Simulation summary

caoxite (CaC2O4·3H2O) / r2SCAN+rVV10 / vibrational entropy at 50 K: 18 J/(mol K) / vibrational entropy at 100 K: 61 J/(mol K) / vibrational entropy at 200 K: 147 J/(mol K) / vibrational entropy at 298 K: 221 J/(mol K) / vibrational entropy at 600 K: 394 J/(mol K) / vibrational entropy at 1000 K: 549 J/(mol K)
Co2Rh5Ir3 [No. 12] / r²SCAN / energy above the hull (EAH): 45 meV per atom / cohesive energy: 5.79 eV atom⁻¹ / density of states at the Fermi level: 1.12 per eV per atom / γ_band: 26.3 mJ/(mol K²) / D_calc: 14.95 g/cm³ / spin-orbit-corrected formation energy per atom: 0.010 eV atom⁻¹
YMg9Au3 [No. 12] / r²SCAN / energy above the hull (EAH): 85 meV per atom / cohesive energy: 2.65 eV atom⁻¹ / density of states at the Fermi level: 0.47 per eV per atom / γ_band: 14.4 mJ/(mol K²) / D_calc: 5.58 g/cm³ / spin-orbit-corrected formation energy per atom: -0.368 eV atom⁻¹
RuIrTe6 [No. 2] / r2SCAN+rVV10 / energy above the hull (EAH): 91 meV per atom / cohesive energy: 3.87 eV atom⁻¹ / density of states at the Fermi level: 0.44 per eV per atom / γ_band: 8.32 mJ/(mol K²) / D_calc: 8.77 g/cm³ / spin-orbit-corrected formation energy per atom: -0.200 eV atom⁻¹
AgAlP2Se6 [No. 5] / r2SCAN+rVV10 / heat capacity Cv at 50 K: 86 J/(mol K) / heat capacity Cv at 100 K: 153 J/(mol K) / heat capacity Cv at 200 K: 207 J/(mol K) / heat capacity Cv at 298 K: 227 J/(mol K) / heat capacity Cv at 600 K: 243 J/(mol K) / heat capacity Cv at 1000 K: 247 J/(mol K)
Y2NiPdC [No. 123] / r²SCAN / energy above the hull (EAH): 46 meV per atom / cohesive energy: 5.53 eV atom⁻¹ / density of states at the Fermi level: 0.45 per eV per atom / γ_band: 5.30 mJ/(mol K²) / D_calc: 6.64 g/cm³
Lu2Ta3N4 [No. 194] / r2SCAN, harmonic, at constant volume / harmonic heat capacity at 298 K by r2SCAN: 177.3 J/(mol K)
ZnSc2Ni [No. 123] / PBEsol+DMFT / Sommerfeld coefficient γ: 6.232 mJ/(mol K²)
TaRh2Al [No. 123] / PBEsol+DMFT / Sommerfeld coefficient γ: 4.712 mJ/(mol K²)
amorphous 66.7In2O3·33.3HfO2 / r2SCAN+rVV10 (remark: a learned potential made the glass) / vibrational entropy at 300 K: 2.69 k_B per atom / zero-point energy: 61.0 meV per atom
Pd7Ga2Sn [No. 139] / r²SCAN / energy above the hull (EAH): 58 meV per atom / cohesive energy: 4.29 eV atom⁻¹ / density of states at the Fermi level: 0.24 per eV per atom / γ_band: 5.6 mJ/(mol K²) / D_calc: 10.3 g/cm³ / spin-orbit-corrected formation energy per atom: -0.524 eV atom⁻¹
CuMg14FeO16 [Pmmm] / r2SCAN+U / energy above the hull (EAH): 35 meV per atom / density of states at the Fermi level: 0.10 per eV per atom / γ_band: 7.7 mJ/(mol K²) / D_calc: 3.97 g/cm³
a-La0.61Al0.39O1.39N0.073 / r2SCAN+rVV10 (remark: a learned potential made the glass) / vibrational entropy at 300 K: 2.63 k_B per atom / zero-point energy: 64.9 meV per atom
NiAu2Sn2 [I41/amd] / r²SCAN / energy above the hull (EAH): 108 meV per atom / cohesive energy: 3.65 eV atom⁻¹ / density of states at the Fermi level: 0.42 per eV per atom / γ_band: 4.95 mJ/(mol K²) / D_calc: 11.91 g/cm³ / spin-orbit-corrected formation energy per atom: -0.050 eV atom⁻¹
YbCoGa5 [No. 123] / r²SCAN / energy above the hull (EAH): 0.0 meV per atom / cohesive energy: 3.41 eV atom⁻¹ / density of states at the Fermi level: 0.39 per eV per atom / γ_band: 6.44 mJ/(mol K²) / D_calc: 8.33 g/cm³ / spin-orbit-corrected formation energy per atom: -0.429 eV atom⁻¹; vs measured: Sommerfeld coefficient = 11.2 mJ/(mol K²) (on a single crystal)
Na3Pu3SnSe8 [No. 166] / r2SCAN+rVV10 / energy above the hull (EAH): 25 meV per atom / cohesive energy: 4.11 eV atom⁻¹ / density of states at the Fermi level: 0.43 per eV per atom / γ_band: 15.0 mJ/(mol K²) / D_calc: 6.27 g/cm³ / spin-orbit-corrected formation energy per atom: -1.463 eV atom⁻¹
ScMn5Ga7 [No. 44] / r²SCAN / energy above the hull (EAH): 78 meV per atom / cohesive energy: 3.33 eV atom⁻¹ / density of states at the Fermi level: 0.52 per eV per atom / γ_band: 16.0 mJ/(mol K²) / D_calc: 6.73 g/cm³
CaAl2Te4 [I422] / r²SCAN / lowest zone-center optical phonon frequency (negative if imaginary): 49.77 cm⁻¹ / mean linear thermal expansivity at 300 K: 19.30 ×10⁻⁶ K⁻¹ / linear thermal expansion coefficient perpendicular to the c axis at 300 K: 23.55 ×10⁻⁶ K⁻¹ / linear thermal expansion coefficient parallel to the c axis at 300 K: 10.81 ×10⁻⁶ K⁻¹ / thermodynamic Grüneisen parameter γth at 300 K: 1.327 / Cp at 300 K: 168.28 J/(mol K)
rock-salt NbC [Fm-3m] / r²SCAN / vibrational entropy at 50 K: 1.4 J/(mol K) / vibrational entropy at 100 K: 8.2 J/(mol K) / vibrational entropy at 200 K: 23.2 J/(mol K) / vibrational entropy at 298 K: 36.4 J/(mol K) / vibrational entropy at 600 K: 66.0 J/(mol K) / vibrational entropy at 1000 K: 90.2 J/(mol K); vs measured: standard entropy = 37.26 J/(mol K) (298 K)
Hf3Zr6Ti3Fe2Se4 [No. 157] / PBEsol+DMFT / Sommerfeld coefficient γ: 40.37 mJ/(mol K²)
MgZr2Ir5B2 [No. 127] / r²SCAN / energy above the hull (EAH): 34 meV per atom / cohesive energy: 6.92 eV atom⁻¹ / density of states at the Fermi level: 0.25 per eV per atom / γ_band: 5.9 mJ/(mol K²) / D_calc: 14.21 g/cm³ / spin-orbit-corrected formation energy per atom: -0.796 eV atom⁻¹
LiTi2N3 [No. 71] / first-order quasi-harmonic phonons in HSE06 (with r2SCAN's k-mesh correction) / mean linear thermal expansivity αV/3 at 300 K from HSE06: 12.7 ×10⁻⁶ K⁻¹ / linear expansion coefficient α averaged over 300–1000 K with the HSE06 hybrid functional: 14.6 ×10⁻⁶ K⁻¹ / thermodynamic Grüneisen parameter at 300 K calculated with the HSE06 hybrid functional: 2.58 / HSE06 thermal pressure coefficient at 300 K: 8.27 MPa/K / Reuss bulk modulus BR at 300 K (HSE06): 211.4 GPa / specific heat at constant pressure at 300 K calculated with HSE06: 110.4 J/(mol K)
Ba8Ru3N8 [C2/m] / r²SCAN / energy above the hull (EAH): 30 meV per atom / cohesive energy: 4.50 eV atom⁻¹ / density of states at the Fermi level: 0.44 per eV per atom / γ_band: 19.6 mJ/(mol K²) / D_calc: 5.81 g/cm³
CaLa2Bi2 [No. 127] / r2SCAN, harmonic / upper edge divided by lower edge of the lowest-frequency gap in the r2SCAN phonon spectrum (set to 1 without a gap): 1.21 / zero-point energy (ZPE) calculated with r2SCAN: 17.8 meV per atom / r2SCAN vibrational entropy at 298 K: 232.0 J/(mol K)